Computed values

BaOSb2Sc2 in P4/mmm by r²SCAN+rVV10 => maximum ρλ over the transport axes 89.6 ×10⁻¹⁶ Ω m²
Ca3IrO5 in Pnma by DFT (r2SCAN) => mean atomic volume 14.1 Å3/atom
AlFe3Mn(12-3) slab in P21/c by DFT (r2SCAN) => vacuum work function 4.60 eV
FeNb2Si2 in Immm by DFT (r2SCAN) => Re εr at 633 nm wavelength 4.6, ε″(633 nm) 21
CdTe in P6422, at 300 K by r²SCAN+rVV10 => frequency at which the normalised accumulated lattice thermal conductivity reaches 50% 29 cm-1, frequency at which the normalised accumulated lattice thermal conductivity reaches 90% 77 cm-1
Ni12CuGa3 in P4/mmm by DFT (r2SCAN) => mean atoms-in-molecules (AIM) charge on Ni -0.12 e, mean atoms-in-molecules (AIM) charge on Cu 0.04 e, mean atoms-in-molecules (AIM) charge on Ga 0.46 e
Ba2Bi3Pd4Sb in P-4m2 by r²SCAN+rVV10 => ε2 at 0.5 eV excluding the intraband (Drude) term 78, ε2 at 0.75 eV excluding the intraband (Drude) term 35, ε2 at 1 eV excluding the intraband (Drude) term 31, ε2 at 1.25 eV excluding the intraband (Drude) term 19, ε2 at 1.5 eV excluding the intraband (Drude) term 12, ε2 at 2 eV excluding the intraband (Drude) term 7.9
Sc4BS3 in R-3m by DFT (r2SCAN) => shear modulus G 59 GPa, Young's modulus 149 GPa
Hf2CCl2 in P-3m1 by r²SCAN+D4 => formation energy from the elements -1.71 eV/atom
C34H28O2 in P-1 by r²SCAN+rVV10 => convex hull distance ΔE_hull 169 meV/atom, cohesive energy 5.26 eV/atom, density 1.33 g/cm^3
C6H8CdCl2N2 in P21/m, neutral H vacancy defect (VH), site 4f at 0.46 0.11 0.15, H-rich by r²SCAN+rVV10 => formation energy without structural relaxation 2.15 eV, variation of the total magnetic moment 1 μ_B
AlMnV2 in Immm by DFT (r2SCAN) => V–Mn nearest-neighbor distance 2.54 angstrom, Mn–Al nearest-neighbor distance 2.60 angstrom
C10H12N2O10S2Zn in P21/c by r²SCAN+rVV10 => N 2p orbital occupancy per atom 3.6, centroid of the occupied N 2p PDOS (E_VBM = 0) -6.47 eV, H 1s orbital occupancy per atom 0.5, centroid of the occupied H 1s PDOS (E_VBM = 0) -6.50 eV, Zn 3d orbital occupancy per atom 10, centroid of the occupied Zn 3d PDOS (E_VBM = 0) -3.78 eV
C7H5NO5 in P-1 by r²SCAN+D4 => mean atomic volume 9.6 Å3/atom [expt.: volume = 9.91 Å³/atom (120 K, diffraction)]
ordered WSe1.5Te0.25S0.25 in P1 by r²SCAN+D3(BJ)-ATM (remark: doubtful: it includes the strain energy of another functional's geometry) => formation energy from the elements -0.50 eV/atom
Ag5Zn2Al5 in C2/m by DFT (r2SCAN) => PDOS(EF) of silver 4d orbitals per eV per atom of Ag 0.050, PDOS(EF) of zinc 3d orbitals per eV per atom of Zn 0.007, PDOS(EF) of aluminum 3p orbitals per eV per atom of Al 0.25
B10P10Si in I41md by DFT (PBEsol) => mean atomic volume 11.9 Å3/atom
SbSe2 in C2/m by r²SCAN+rVV10 and r²SCAN => electron polaron coupling constant α 0.950, electron polaron binding energy 15 meV, electron polaron mass 0.29 m_0, mean energy of the longitudinal polar phonons 16 meV
ordered Ge0.7Si0.3 in R3m, +2.4% biaxial strain in the (11-20) plane by Tersoff (force field) => minimum optical phonon frequency ω_min at the Γ point (imaginary modes negative) 65.23 cm-1
N2PbSiTi4 in P-6m2, on the lattice of Ti4SnSiN2 by PET-OMat-S (machine-learned potential) => B0 169 GPa
Si0.31Al0.23Sr0.23Zr0.23O0.76N0.597 glass by r²SCAN+rVV10 (remark: a learned potential made the glass) => density 3.97 g/cm^3
NiAu2CuSn2 in Immm, at 16 GPa by DFT (PBEsol) => mean density of states in a window of roughly ±0.2 eV centred on EF 0.371 states/eV per atom
ordered In0.875Al0.125Sb in F-43m, at 600 K by r²SCAN+rVV10 => frequency at which the normalised accumulated lattice thermal conductivity reaches 50% 26 cm-1, frequency at which the normalised accumulated lattice thermal conductivity reaches 90% 60 cm-1
O4Tl3V in Imm2, -0.75% uniaxial strain along [100] by r²SCAN+SOC => calculated band gap 2.68 eV
BiGe2Te3Y6 in C2/m by r²SCAN+rVV10 => fraction of daylight transmitted by a 10-nm-thick film 40 %, hyperbolic bandwidth 0.00 eV, ⟨ε2^inter⟩ (800–2500 nm) 3.2
Cs2Cu3F12Li in R-3m by DFT (r2SCAN) => splitting between the top valence band and the next same-spin band 0.01 eV
huntite-type Al3B4HoO12 by r²SCAN shifted to the HSE06 gap (remark: 4f levels left out) => lowest photon energy with direct absorption coefficient α_dir ≥ 1 μm⁻¹ 7.60 eV, calculated absorption onset energy minus bandgap 0.07 eV, lowest photon energy with direct absorption coefficient α_dir ≥ 10 μm⁻¹ 8.26 eV, coefficient of direct absorption for 589 nm light 0.00 per μm, ideal PCE at 0.5 μm absorber thickness (direct transitions only) 0.0 %
NaMoP2O7 in P21/c by r²SCAN+U => electron effective mass me* at 9° from a 1.9 m_0, me* (9° from c*) 3.0 m_0, me*[010] 3.3 m_0
PbPtTiO6 in P-31c by DFT (r2SCAN) => VB1–VB2 splitting 0.00 eV
GaLiS2 in P3m1 by DD-RSH-CAM with spin-orbit coupling => calculated difference between the lowest direct and fundamental band gaps (E_dir − Eg) in DD-RSH-CAM 0.00 eV
AgInLa4 in P4/mmm by DFT (r2SCAN) => bare plasma frequency ωpl 2.84 eV, square root of the mean-square Fermi velocity 3.57 ×10⁵ m/s, product of electrical resistivity ρ and carrier mean free path λ 23.6 ×10⁻¹⁶ Ω m², lowest plasma frequency ωp 1.15 eV, largest principal plasma frequency 3.38 eV, resistivity–mean free path product along the best axis 17.0 ×10⁻¹⁶ Ω m²
morinite (NaCa2Al2(PO4)2(OH)F4·2H2O) by DFT (r2SCAN) => Ca quadrupolar coupling constant CQ (absolute value) 1.61 MHz, highest NQR transition frequency for Ca 0.313 MHz, electric field gradient Vzz at Al -1.31 ×10²¹ V/m², ηQ(Al) 0.56, Al quadrupolar coupling constant CQ (absolute value) 4.66 MHz, highest NQR transition frequency for Al 1.32 MHz